Laboratory data

According to lab measurements, Bi12TiO20 (sillenite, I23, 66 atoms per cell, single crystal) has a volume of the unit cell of 1054 Å³.

In the laboratory, Sn2OF5 (C2/m, Z = 4, 293 K, diffraction) shows a volume of the unit cell of 454 Å³.

According to lab measurements, N2H14PbC4I6 (P21/c, Z = 2, 293 K, diffraction) has a volume of the unit cell of 965.3 Å³.

According to lab measurements, RbSmSe2 (R-3m, hexagonal axes, Z = 3, 153 K, diffraction) has a volume of the unit cell of 375.1 Å³.

In the laboratory, C9H8N2S5 (P-1, Z = 2, 120 K, diffraction) shows a volume of the unit cell of 629.9 Å³.

In the laboratory, AlAsO4 (P3121, 18 atoms per cell, diffraction) shows a volume of the unit cell of 245.8 Å³.

According to lab measurements, NaCa2Al4(CO3)4(OH)8Cl (tunisite, P4/nmm, 80 atoms per cell, X-ray diffraction) has a volume of the unit cell of 823.1 Å³.

According to lab measurements, SbICl2F6 (Cmce, 80 atoms per cell, diffraction) has a volume of the unit cell of 1687 Å³.

According to lab measurements, K2PtCl6 (cubic, Fm-3m, 36 atoms per cell) has a volume of the unit cell of 926.9 Å³.

In the laboratory, SrLuCuS3 (Cmcm, 24 atoms per cell, powder XRD) shows a volume of the unit cell of 507.5 Å³.

In the laboratory, Ni2SbTe2 (P63/mmc, 10 atoms per cell, diffraction) shows a volume of the unit cell of 207.5 Å³.

According to lab measurements, BiVO4 (dreyerite, zircon type, I41/amd, Z = 4) has a volume of the unit cell of 344.4 Å³.

According to lab measurements, TbOs2 (MgZn2 type (C14), P63/mmc, 12 atoms per cell) has a volume of the unit cell of 215.3 Å³.

According to lab measurements, YPS4 (I41/acd, Z = 16, diffraction) has a volume of the unit cell of 2157 Å³.

According to lab measurements, CeNiGe2 (Cmcm, Z = 4, diffraction) has a volume of the unit cell of 298.3 Å³.

In the laboratory, Pb2Pd (CuAl2 type (C16), I4/mcm, Z = 4) shows a volume of the unit cell of 272.3 Å³.

In the laboratory, TiCoSn (F-43m, Z = 4, diffraction) shows a volume of the unit cell of 215.7 Å³.

In the laboratory, HfBrN (Pmmn, 6 atoms per cell, diffraction) shows a volume of the unit cell of 126.7 Å³.

In the laboratory, KO2 (C11a type, tetragonal, I4/mmm, Z = 2) shows a volume of the unit cell of 109.4 Å³.

In the laboratory, ZrS2 (P-3m1, Z = 1) shows a volume of the unit cell of 67.88 Å³.

In the laboratory, Ba2ZnB2O6 (Pca21, Z = 8, diffraction) shows a volume of the unit cell of 1331 Å³.

In the laboratory, Al2NiO4 (alloy, Fd-3m, 56 atoms per cell, powder X-ray diffraction) shows a volume of the unit cell of 520.9 Å³.

According to lab measurements, Ba3GdRu2O9 (6H-perovskite, hexagonal, P63/mmc, Z = 2, 300 K, powder XRD) has a volume of the unit cell of 440.1 Å³.

According to lab measurements, SiO2 (low-cristobalite, P41212, Z = 4) has a volume of the unit cell of 171.4 Å³.